Calculated properties

omega-phase titanium was studied in PBEsol, where its mean density of states in a window of roughly ±0.2 eV centred on E_F equals 0.949 states/eV per atom, its average v_F equals 2.322 10⁵ m/s, its isotropic shear modulus μ (Hill approximation) equals 63.68 GPa, its Hill Young's modulus E_H equals 162.3 GPa, its stiffness matrix element C11 equals 205.1 GPa and its stiffness matrix element C12 equals 88.54 GPa. Measurements on it find a shear modulus of 60 GPa (polycrystal, resonant ultrasound), a Young's modulus of 152 GPa (polycrystal, resonant ultrasound), a C11 of 178.9 GPa (300 K, measured polycrystal stiffness) and a C12 of 90.2 GPa (300 K, measured polycrystal stiffness).
Within PBEsol, the (100) face of Ru2Cu3Al5 (space group C2/m) (d_slab = 6.1 Å) is found to have a mean density of states in a window of roughly ±0.2 eV centred on E_F of 0.471 states/eV per atom.
TiVC2 (space group P4/mmm) (constrained to the TiNbC2 lattice) was studied in PBEsol, where its mean density of states in a window of roughly ±0.2 eV centred on E_F equals 0.493 states/eV per atom, its average v_F equals 3.890 10⁵ m/s, its orientationally averaged unscreened plasma frequency equals 4.561 eV, its ω_p (basal plane) equals 4.267 eV, its c-axis unscreened plasma energy equals 5.097 eV and its bulk resistivity × MFP, directional mean equals 10.16 10⁻¹⁶ Ω m².
LiAg2Ge (space group Fm-3m) was studied in r²SCAN, where its mean density of states in a window of roughly ±0.2 eV centred on E_F equals 0.236 states/eV per atom and its average v_F equals 10.78 10⁵ m/s.
Within PBE, WSiN2 (space group P3m1) is found to have a mean density of states in a window of roughly ±0.2 eV centred on E_F of 0.088 states/eV per atom.
Within PBE, B1 zirconium carbide (under 4 GPa pressure) is found to have a mean density of states in a window of roughly ±0.2 eV centred on E_F of 0.152 states/eV per atom, an average v_F of 5.616 10⁵ m/s, an orientationally averaged unscreened plasma frequency of 3.170 eV and a bulk resistivity × MFP, directional mean of 31.50 10⁻¹⁶ Ω m².
Within r²SCAN, C40 NbSi2 (space group P6422) (-1.5% uniaxial strain along [1-100]) is found to have a mean density of states in a window of roughly ±0.2 eV centred on E_F of 0.371 states/eV per atom.
Within BLYP, Ru3Rh (space group Pmm2) is found to have a mean density of states in a window of roughly ±0.2 eV centred on E_F of 1.035 states/eV per atom and an average v_F of 4.539 10⁵ m/s.
D022 TiAl3 (space group I4/mmm) (at 1.5 GPa) was studied in PBE, where its mean density of states in a window of roughly ±0.2 eV centred on E_F equals 0.435 states/eV per atom and its average v_F equals 4.623 10⁵ m/s.
Within RPBE+SOC, L12 ZrIr3 (space group Pm-3m) is found to have a mean density of states in a window of roughly ±0.2 eV centred on E_F of 0.681 states/eV per atom and an average v_F of 4.983 10⁵ m/s.
Within PBE, RuCoNi (space group P3m1) (+2% biaxial strain in the (0001) plane) is found to have a mean density of states in a window of roughly ±0.2 eV centred on E_F of 1.452 states/eV per atom, an average v_F of 2.919 10⁵ m/s, a spin polarisation near the Fermi level of -18.85 % and a largest on-site spin moment of 1.425 μB.
Within PBE, NiAl3 (nickel trialuminide) (space group P-6m2) is found to have a mean density of states in a window of roughly ±0.2 eV centred on E_F of 0.417 states/eV per atom.